Computed values

When a missing N atom in ZnC6H2O4N2·2H2O [P-1, #2] is calculated with DD-RSH-CAM (remark: further charges may be stable), the transition level above valence band (0/-1) is 3.93 eV and the transition level below conduction band (0/-1) is 1.86 eV.
When a missing Te atom in AlGaTe2 [P-6m2, #187] (2i site at (2/3, 1/3, 0.14)) is calculated with DD-RSH-CAM, the transition level above valence band (0/-1) is 0.79 eV, the transition level below conduction band (0/-1) is 0.64 eV, the transition level above valence band (-1/-2) is 1.09 eV and the transition level below conduction band (-1/-2) is 0.34 eV.
When Al2NiSc [Cmcm, #63] is calculated with r²SCAN, the bulk modulus is 114 GPa.
When MgTe3O8 [C2/c] is calculated with r²SCAN, the nearest neighbours (Te–O) is 1.90 Å and the nearest neighbours (Mg–O) is 2.19 Å.
When MoNb6Ta2 [P-1, #2] is calculated with r²SCAN, the mean Bader basin volume (Ta) is 18.8 Å³, the mean Bader basin volume (Nb) is 17.1 Å³ and the mean Bader basin volume (Mo) is 19.1 Å³.
We ran GGA-PBEsol on Ba2LiO6Ru [Fm-3m, #225] and found that its lowest optical phonon at the zone centre (negative if imaginary) is 112.2 cm⁻¹, its electron-phonon coupling constant λ is 0.218 and its electrons' mean free path at 300 K is 5.393 nm.
We ran r²SCAN on CaNi4Ag [F-43m] and found that its states at the Fermi level per eV per atom of its element (Ca 3d) is 0.27, its states at the Fermi level per eV per atom of its element (Ni 3d) is 0.85 and its states at the Fermi level per eV per atom of its element (Ag 4d) is 0.038.
When Mg2Pd3Pt3 [Pmmm, #47] is calculated with r²SCAN, the formation energy is -0.54 eV/atom.
We ran r²SCAN on La3O7Pt [Cmcm, #63] and found that its states at the Fermi level is 0.40 per eV per atom.
We ran HSE on Al2O6Te [P4_2/mnm, #136] and found that its calculated band gap is 4.41 eV.
When Br2FIn [C2/m, #12] is calculated with r2SCAN+rVV10, the hole density of states mass is 3.7 m_e, the effective density of valence states at 300 K is 1.8e+20 per cm³ and the distance to the next valence band is 0.06 eV.
When Li2TiS3 [C2/m] is calculated with r²SCAN, the electron effective mass is 1.20 m_e.
When CuRhTe4 [P2/m, #10] is calculated with HSEsol, the bulk modulus is 43 GPa.
When Ca2Ge4Pt3Ta [P-4m2, #115] is calculated with r²SCAN, the interband ε2 (3 eV) is 9.8 and the interband ε2 (5 eV) is 9.2.
When C15H14N2OS [P-1, #2] is calculated with r2SCAN+rVV10, the mean Bader basin volume (C) is 10.5 Å³, the mean Bader basin volume (H) is 6.3 Å³, the mean Bader basin volume (O) is 17.2 Å³, the mean Bader basin volume (N) is 11.6 Å³ and the mean Bader basin volume (S) is 31.6 Å³.
We ran r²SCAN on HfN4Ti3 [Pm-3m, #221] and found that its resistivity at 300 K is 20.9 μΩ cm.
We ran r²SCAN on Ca3GeS5 [Cmc2_1, #36] and found that its calculated least direct gap is 0.64 eV.
We ran r2SCAN+rVV10 on C6H6CuN8O4(10-2) surface [P2_1/c, #14] (top layer half a plane of H, then half a plane of H and CH) and found that its surface energy is 0.19 J/m2.
When Ge3O8Sr2 [P2_1/c, #14] is calculated with r2SCAN0, the calculated band gap is 6.11 eV.
We ran r2SCAN+U on melilite-type Ba2FeGe2O7 and found that its electron effective mass is 0.46 m_e.
We ran r2SCAN+rVV10 on non-crystalline HfAlOxNy (Hf:Al = 93:7, O:N = 50:50) (remark: a learned potential made the glass; this method failed its lab check; its conductivities tend to be low) and found that its Allen-Feldman thermal conductivity (600 K) is 0.957 W/(m K).
When Y2Cu3Zn [Cm] is calculated with r²SCAN, the elastic constant (C11) is 107 GPa, the elastic constant (C12) is 68.2 GPa, the elastic constant (C13) is 70.9 GPa, the elastic constant (C22) is 135 GPa, the elastic constant (C23) is 77.4 GPa and the elastic constant (C33) is 102 GPa.
When Cs3NdPm2S6 [C2/m, #12] is calculated with r2SCAN+rVV10, the electrons per atom (filled shells, Cs 5p) is 6.0, the band centre from the valence band top (filled shells, Cs 5p) is -7.79 eV, the electrons per atom (filled shells, Nd 5d) is 1.8, the electrons per atom (filled shells, Pm 5d) is 1.8, the electrons per atom (filled shells, S 3p) is 4.9 and the band centre from the valence band top (filled shells, S 3p) is -1.20 eV.
We ran r²SCAN on Au2Pd3Sn8 [Cmmm, #65] and found that its interband ε2 (0.5 eV) is 147, its interband ε2 (0.75 eV) is 79, its interband ε2 (1 eV) is 57, its interband ε2 (1.25 eV) is 38, its interband ε2 (1.5 eV) is 24 and its interband ε2 (2 eV) is 14.
We ran r²SCAN on Cu5La2Rh5 [Pmmm, #47] and found that its formation energy is -0.36 eV/atom.
We ran HSE on interstitial Fe in amorphous HfSiO4 (mean over sites) (remark: this method missed its lab check; a learned potential made the glass) and found that its vertical level above valence band (charge +3 to +2) is 2.19 eV, its vertical level below conduction band (charge +3 to +2) is 3.75 eV, its vertical level above valence band (charge +2 to +1) is 5.14 eV, its vertical level below conduction band (charge +2 to +1) is 0.79 eV, its vertical level above valence band (charge +1 to +2) is 2.56 eV and its vertical level below conduction band (charge +1 to +2) is 3.38 eV.
We ran DFT-LDA on Li2O [Fm-3m, #225] and found that its shear modulus (Hill average) is 78.08 GPa, its Young's modulus (Hill average) is 183.4 GPa, its elastic constant C11 is 225.9 GPa, its elastic constant C12 is 27.80 GPa, its elastic constant C44 is 66.55 GPa and its Poisson's ratio (Hill average) is 0.174. Experimentally, it has a Young's modulus of 140 GPa (ceramic), a C11 of 202 GPa (300 K, inelastic neutron scattering), a C12 of 25 GPa and a C44 of 59 GPa (300 K, inelastic neutron scattering).
We ran r²SCAN on CuAgZn5 [P4/mmm] and found that its width of hyperbolic range is 0.00 eV and its mean interband ε2 from 800 to 2500 nm is 17.
We ran G0W0 with spin-orbit coupling on BeO2Zn [Pca2_1, #29] and found that its calculated band gap is 5.56 eV.
We ran HSE on MgS2Zn [I4_1/amd, #141] (remark: doubtful: it includes the strain energy of another functional's geometry) and found that its formation energy is -1.09 eV/atom.
We ran r²SCAN on InSn3Y2 [Cmmm, #65] and found that its shear modulus is 30 GPa and its Young's modulus is 77 GPa.
We ran r²SCAN on Ag2Zn3 [Immm, #71] and found that its plasma frequency is 8.78 eV, its rms Fermi velocity is 13.2 ×10⁵ m/s, its resistivity times mean free path is 8.84 ×10⁻¹⁶ Ω m², its lowest plasma frequency is 7.91 eV, its highest plasma frequency is 9.48 eV and its resistivity times mean free path along best axis is 7.89 ×10⁻¹⁶ Ω m².